r2SCAN predicts that CdCoGd₄ (space group F4̄3m) has a compression modulus of 50 GPa. r2SCAN gives GaNi₂Dy₆ (space group Immm) a compression modulus of 62 GPa. PBEsol predicts that vanadium dioxide (space group Fm3̄m) has a compression modulus of 285 GPa. In the lab, VO2 (monoclinic M1, P21/c) shows a bulk modulus of 194 GPa (single crystal, 300 K, single-crystal XRD equation of state). PBEsol gives Ti₂PbCaO₆ (space group Pmm2) (remark: doubtful: two programs disagree under PBEsol) a compression modulus of 72 GPa. r2SCAN+U predicts that Ni₂K₂Si₂O₇ (space group C2/m) has a compression modulus of 68 GPa. PBEsol gives CdMgGe (space group F4̄3m) a compression modulus of 54 GPa. r2SCAN predicts that Ga₅CoSc₃ (space group P6̄2m) has a compression modulus of 104 GPa. r2SCAN predicts that TlUO₈HSe₂ (space group P2₁/c) has a compression modulus of 23 GPa. r2SCAN predicts that VSiAs (space group P4/nmm) has a compression modulus of 158 GPa. r2SCAN+rVV10 gives chalcopyrite zinc tin arsenide a compression modulus of 65 GPa. PET-OMAD-S (machine-learned potential) gives Ga4PAsSb2 (space group Amm2) a compression modulus of 59 GPa. PET-OMat-S (machine-learned potential) predicts that TiMoSiC₃ (space group P3m1) (remark: doubtful: the cell is unstable against strain in DFT) has a compression modulus of 186 GPa. r2SCAN gives ScSi₄B₁₈C (space group C2/m) a compression modulus of 184 GPa. r2SCAN predicts that ε1-copper germanide (space group Pmmn) has a compression modulus of 144 GPa. r2SCAN+U gives VAl₂La₃O₉ (space group C2/m) a compression modulus of 204 GPa. PBEsol gives ZrCdCs₂O₄ (space group I4̄) a compression modulus of 41 GPa. PBEsol predicts that MoMgN₂ (space group R3̄m) (on the lattice of MgTiN2) has a compression modulus of 250 GPa. r2SCAN predicts that Mn₂CuSe₂S₂ (space group F4̄3m) has a compression modulus of 78 GPa. r2SCAN+rVV10 gives Al₉O₁₄NF₂ (space group P1̄) a compression modulus of 80 GPa. r2SCAN predicts that Pd2CuAl (space group P4/mmm) has a compression modulus of 176 GPa. r2SCAN+rVV10 predicts that Sr6PdPt (space group Amm2) has a compression modulus of 21 GPa. r2SCAN predicts that ScZrN2 (space group P4/mmm) has a compression modulus of 239 GPa. r2SCAN predicts that Pd₃Ba (space group R3̄m) has a compression modulus of 93 GPa. r2SCAN gives AlInO₃ (space group Pna2₁) a compression modulus of 165 GPa.